First-principles data

crystal & symmetry & system & functional & remark & average volume per atom [A^3/atom] & measured \\
\hline
VTiTaGe3 & Imm2 & at 5 GPa & r2SCAN meta-GGA & - & 16 & - \\
orthorhombic Na1 Np1 Pa1 Se4 & No. 74 & - & r²SCAN+rVV10 & - & 32 & - \\
triclinic Cl10 H6 Pb4 Si4 & No. 2 & uniaxial strain ∥ [100]: -1.2% & r²SCAN+D3(BJ) & - & 25 & - \\
AlB2-type BaGa2 & No. 191 & - & MACE-MPA-0 (machine-learned potential) & - & 29 & - \\
C6H7ClIN & Pca21 & - & r²SCAN+rVV10 & - & 13 & volume = 13.69 Å³/atom (123 K, diffraction) \\
TaNb2Mo13 & P4/mmm & - & HSE06 hybrid DFT & - & 16 & - \\
Mg3N2 & R-3c & - & r2SCAN meta-GGA & - & 12 & - \\
monoclinic Co1 O8 Pb2 Pu1 & No. 10 & - & r2SCAN meta-GGA & - & 13 & - \\
monoclinic Cu1 F5 Pu1 & No. 15 & - & r2SCAN meta-GGA & - & 16 & - \\
monoclinic Mn7 Ni3 & No. 12 & - & SevenNet-l3i5 (machine-learned potential) & not the ground state & 11 & - \\
monoclinic Cr5 O14 Sr5 & No. 8 & - & r2SCAN meta-GGA & - & 12 & - \\
cubic Ir1 Nb1 Ta2 & No. 225 & - & rMS-RPBEl & - & 17 & - \\
rhombohedral Cd1 Hg3 S2 Se2 & No. 166 & - & DFT (PBEsol) & - & 22 & - \\
cubic Li3 N3 U1 & No. 221 & - & HSE06 hybrid DFT & - & 12 & - \\
tetragonal Bi3 Cd1 Li3 Mg2 Pt3 & No. 119 & - & r2SCAN meta-GGA & - & 19 & - \\
tetragonal Pd1 Pt1 Sc1 Zn1 & No. 119 & - & DFT (PBEsol) & - & 15 & - \\
monoclinic benzene (C6H6) & No. 14 & - & DFT-LDA & - & 8 & volume = 9.30 Å³/atom (298 K, diffraction) \\
orthorhombic Ag2 In1 Sb1 Se4 & No. 42 & - & r2SCAN meta-GGA & - & 28 & - \\
rhombohedral Fe1 I3 & No. 148 & - & r²SCAN+rVV10 & - & 35 & - \\
tetragonal Cd1 S2 Zn1 & No. 115 & (110) plane strained biaxially by -0.8% & Stillinger-Weber (force field) & - & 22 & - \\
monoclinic Nb2 O8 Ti1 Zn1 & No. 3 & - & r2SCAN meta-GGA & - & 11 & - \\
CdIn2SnO6 & R-3 & - & DFT-LDA & - & 13 & - \\
orthorhombic Nb2 Se8 V1 W1 & No. 25 & - & r²SCAN+D3(BJ) & - & 21 & - \\
monoclinic Ge1 La4 P1 Te2 & No. 10 & - & MACE-MPA-0 (machine-learned potential) & - & 32 & - \\